DFT results

[HSE03] KLaS2 in R-3m: theoretical energy band gap = 3.3 eV; vs experiment: KLaS2 (R-3m): band gap = 3.82 eV (doped, band edge in photoluminescence excitation)
[PBEsol] CaH2Pd in P4/mmm, No. 123: magnetic moment = 0.0 Bohr magnetons per atom
[LDA] CSi7 in P3m1, No. 156: volume per atom = 17 A^3/atom
[r2SCAN] C15 W2Zr: calculated density = 13.71 g/cm³, energy relative to competing phases = -135 meV per atom, crystal binding energy relative to isolated atoms = 7.34 eV per atom, density of states at the Fermi level = 0.39 per eV per atom; vs experiment: density = 14.31 g/cm³ (Cu2Mg type)
[PBEsol] GaN2Y in P3m1, No. 156: E_f = -0.9 eV per atom
[r2SCAN+rVV10 with independent particles and r2SCAN+rVV10's gap, where absorption reaches 1 per μm] Au3Cs3Sb2 in R-3m, No. 166 (remark: by direct transitions alone, 0.19 eV above the indirect gap): photon energy at α = 1 × 10⁴ cm⁻¹ = 1.60 eV
[RPBE] HfPtSi in F-43m, No. 216, biaxially strained by +0.75% in the (111) plane: E_strained − E_unstrained = 1.841 meV per atom, mean in-plane normal stress in the tension-positive convention = 2.046 GPa
[PBE] (1 0 0) MoTa surface in Cmmm, No. 65, d_slab = 9.7 Å: E_vac − EF = 3.9 eV